NiAg2Cu2Al5 [Cm] / PBEsol+DMFT / γel 5.74 mJ/(mol K²)
BaNdGaO₄ [P2₁2₁2₁, No. 19] / r2SCAN / constant-volume heat capacity at 50 K 32.2 J/(mol K) / constant-volume heat capacity at 100 K 75.6 J/(mol K) / constant-volume heat capacity at 200 K 122.5 J/(mol K) / constant-volume heat capacity at 298 K 144.2 J/(mol K) / constant-volume heat capacity at 600 K 165.2 J/(mol K) / constant-volume heat capacity at 1000 K 170.8 J/(mol K)
LaInS₃ [Pnma, No. 62], element: In / r2SCAN+rVV10, harmonic, at constant volume / harmonic heat capacity CV at 298 K (r2SCAN) 116.0 J/(mol K)
Ba₃Pt₈Tl [R3m, No. 160], element: Tl / r2SCAN, harmonic, at constant volume / harmonic heat capacity CV at 298 K (r2SCAN) 293 J/(mol K)
SrRhSi₆ [P4/mmm, No. 123], using the SrRhAl₆ cell parameters / PBEsol+DMFT (remark: doubtful: a control may not isolate what it is meant to, or may not be quite as described) / γel 6.168 mJ/(mol K²)
W12SiB6 [Im-3] / r2SCAN / formation energy relative to the convex hull 116 meV atom⁻¹ / atomization energy per atom 7.40 eV/atom / total density of states (TDOS) at EF 0.46 per eV per atom / unenhanced Sommerfeld coefficient γ 20.5 mJ/(mol K²) / ρ 16.32 g/cc / energy of formation including the spin-orbit interaction -0.155 eV/atom
L21 Rh₂CuSn / r2SCAN / formation energy relative to the convex hull 0.0 meV atom⁻¹ / atomization energy per atom 4.88 eV/atom / total density of states (TDOS) at EF 0.39 per eV per atom / unenhanced Sommerfeld coefficient γ 3.68 mJ/(mol K²) / ρ 11.06 g/cc / energy of formation including the spin-orbit interaction -0.364 eV/atom
Hf₃Fe₂Si₃ [Cmcm, No. 63], double counting: fixed, bands: r2scan, kelvin: 600 / r2SCAN+DMFT at 600 K with a fixed double counting / magnetic-ion PDOS normalized to the total DOS at the poorer DMFT gap edge (0 when the gap is absent or determined by a wide band) 0.00 % / electronic heat capacity coefficient by DMFT 15.68 mJ/(mol K²)
Pd₅CuP [P4/mmm, No. 123] / r2SCAN / formation energy relative to the convex hull 11 meV atom⁻¹ / atomization energy per atom 4.30 eV/atom / total density of states (TDOS) at EF 0.42 per eV per atom / unenhanced Sommerfeld coefficient γ 6.93 mJ/(mol K²) / ρ 10.23 g/cc
Sr2Ge2Si [C2/m] / r2SCAN, harmonic / r2SCAN ratio of the top to the bottom of the first phonon gap (1 if gapless) 1.08 / zero-point energy EZP from r2SCAN phonons 28.0 meV atom⁻¹ / DFT (r2SCAN) vibrational entropy at T = 298 K 186.5 J/(mol K)
ZnAl₄As₄Se [R3m, No. 160] / r2SCAN / constant-volume heat capacity at 50 K 56 J/(mol K) / constant-volume heat capacity at 100 K 125 J/(mol K) / constant-volume heat capacity at 200 K 197 J/(mol K) / constant-volume heat capacity at 298 K 223 J/(mol K) / constant-volume heat capacity at 600 K 242 J/(mol K) / constant-volume heat capacity at 1000 K 247 J/(mol K)
Ti₂CrRu [P4/mmm, No. 123] / r2SCAN / formation energy relative to the convex hull 50 meV atom⁻¹ / atomization energy per atom 5.17 eV/atom / total density of states (TDOS) at EF 0.92 per eV per atom / unenhanced Sommerfeld coefficient γ 8.64 mJ/(mol K²) / ρ 7.12 g/cc
In₃Zr₃TiS₈ [R3̄m, No. 166] / r2SCAN / formation energy relative to the convex hull 64 meV atom⁻¹ / atomization energy per atom 4.84 eV/atom / total density of states (TDOS) at EF 0.47 per eV per atom / unenhanced Sommerfeld coefficient γ 16.5 mJ/(mol K²) / ρ 4.39 g/cc
AgPN₂ [I4̄2d, No. 122] / r2SCAN / constant-volume heat capacity at 50 K 15.6 J/(mol K) / constant-volume heat capacity at 100 K 29.6 J/(mol K) / constant-volume heat capacity at 200 K 50.8 J/(mol K) / constant-volume heat capacity at 298 K 66.0 J/(mol K) / constant-volume heat capacity at 600 K 86.8 J/(mol K) / constant-volume heat capacity at 1000 K 94.4 J/(mol K)
GeSi7 [R3] / PET-OMAD-S (machine-learned potential) / lowest optical phonon frequency at Γ (imaginary shown as negative) 98.77 cm^-1 / isotropically averaged linear thermal expansion coefficient (TEC) at room temperature 2.198 ppm/K / Grüneisen coefficient at a temperature of 300 K 0.280 / Cp(300 K) 168.48 J/(mol K) / entropy at 298.15 K 197.92 J/(mol K)
MgNi₄Ga₈ [I4/mmm, No. 139] / r2SCAN / formation energy relative to the convex hull 90 meV atom⁻¹ / atomization energy per atom 3.58 eV/atom / total density of states (TDOS) at EF 0.37 per eV per atom / unenhanced Sommerfeld coefficient γ 11.4 mJ/(mol K²) / ρ 7.49 g/cc
Nb₉Co₄Ge [I4/mcm, No. 140] / r2SCAN, quasi-harmonic to first order, at constant pressure, with the electrons' part, if any / heat capacity at constant pressure at room temperature (r2SCAN) 340 J/(mol K)
ScTiSnC [P-3m1] / r2SCAN / formation energy relative to the convex hull 72 meV atom⁻¹ / atomization energy per atom 5.66 eV/atom / total density of states (TDOS) at EF 0.53 per eV per atom / unenhanced Sommerfeld coefficient γ 5.00 mJ/(mol K²) / ρ 5.63 g/cc / energy of formation including the spin-orbit interaction -0.766 eV/atom
Y₄AsTe₂S [P2/m, No. 10] / r2SCAN+rVV10 / formation energy relative to the convex hull 29 meV atom⁻¹ / atomization energy per atom 5.42 eV/atom / total density of states (TDOS) at EF 0.36 per eV per atom / unenhanced Sommerfeld coefficient γ 6.88 mJ/(mol K²) / ρ 5.79 g/cc / energy of formation including the spin-orbit interaction -1.851 eV/atom
Au [Fm3̄m, No. 225] / PBEsol / isotropically averaged linear thermal expansion coefficient (TEC) at room temperature 14.67 ppm/K / Grüneisen coefficient at a temperature of 300 K 3.193 / Cp(300 K) 25.74 J/(mol K) / entropy at 298.15 K 48.15 J/(mol K) [measured: linear thermal expansion coefficient 14 10⁻⁶/K (bonding wire), Grüneisen parameter 3.09 (298 K), heat capacity 25.4 J/(mol K) (293 K), standard entropy 47.4 J/(mol K) (298.15 K, evaluated compilation)]
ZrSb₂ [I4/mcm, No. 140] / r2SCAN / formation energy relative to the convex hull 32 meV atom⁻¹ / atomization energy per atom 4.20 eV/atom / total density of states (TDOS) at EF 0.12 per eV per atom / unenhanced Sommerfeld coefficient γ 0.87 mJ/(mol K²) / ρ 7.58 g/cc / energy of formation including the spin-orbit interaction -0.604 eV/atom
SrCaRu₂Ge₂ [P4mm, No. 99] / PBEsol+DMFT / γel 4.206 mJ/(mol K²)
Sr₂Ca₂Mn₃FeO₁₂ [Pm, No. 6] / r2SCAN+U / formation energy relative to the convex hull 40 meV atom⁻¹ / total density of states (TDOS) at EF 0.06 per eV per atom / unenhanced Sommerfeld coefficient γ 2.8 mJ/(mol K²) / ρ 5.13 g/cc
PdAuSn₂ [P3̄m1, No. 164] / r2SCAN / formation energy relative to the convex hull 0.0 meV atom⁻¹ / atomization energy per atom 3.84 eV/atom / total density of states (TDOS) at EF 0.32 per eV per atom / unenhanced Sommerfeld coefficient γ 3.04 mJ/(mol K²) / ρ 10.54 g/cc / energy of formation including the spin-orbit interaction -0.331 eV/atom
Ti2GaN [P63/mmc] / r2SCAN, quasi-harmonic to first order, at constant pressure, with the electrons' part, if any / heat capacity at constant pressure at room temperature (r2SCAN) 83.2 J/(mol K)
Ti6Sn2Si [P-62m] / r2SCAN / formation energy relative to the convex hull 7 meV atom⁻¹ / atomization energy per atom 4.87 eV/atom / total density of states (TDOS) at EF 0.50 per eV per atom / unenhanced Sommerfeld coefficient γ 10.53 mJ/(mol K²) / ρ 5.70 g/cc / energy of formation including the spin-orbit interaction -0.507 eV/atom
Zr3Ti3Sn2Ge [P-62m] / PBEsol+DMFT / γel 12.960 mJ/(mol K²)
Rb₂CrI₄ [I4/mmm, No. 139] / r2SCAN+U+rVV10 / formation energy relative to the convex hull 26 meV atom⁻¹ / total density of states (TDOS) at EF 0.11 per eV per atom / unenhanced Sommerfeld coefficient γ 1.75 mJ/(mol K²) / ρ 4.19 g/cc / energy of formation including the spin-orbit interaction -1.187 eV/atom
TaNb2Sn [Ama2] / r2SCAN / formation energy relative to the convex hull 2 meV atom⁻¹ / atomization energy per atom 6.20 eV/atom / total density of states (TDOS) at EF 1.23 per eV per atom / unenhanced Sommerfeld coefficient γ 11.60 mJ/(mol K²) / ρ 10.83 g/cc / energy of formation including the spin-orbit interaction -0.182 eV/atom
Ta₂NiAl₃ [P6₃/mmc, No. 194] / PBEsol+DMFT / γel 4.374 mJ/(mol K²)
RbSc₅Te₈ [C2/m, No. 12] / r2SCAN+rVV10 / constant-volume heat capacity at 50 K 155 J/(mol K) / constant-volume heat capacity at 100 K 260 J/(mol K) / constant-volume heat capacity at 200 K 321 J/(mol K) / constant-volume heat capacity at 298 K 336 J/(mol K) / constant-volume heat capacity at 600 K 346 J/(mol K) / constant-volume heat capacity at 1000 K 349 J/(mol K)
VCr [Pm3̄m, No. 221] / r2SCAN / isotropically averaged linear thermal expansion coefficient (TEC) at room temperature 7.194 ppm/K / Grüneisen coefficient at a temperature of 300 K 1.660 / Cp(300 K) 46.00 J/(mol K) / entropy at 298.15 K 48.22 J/(mol K)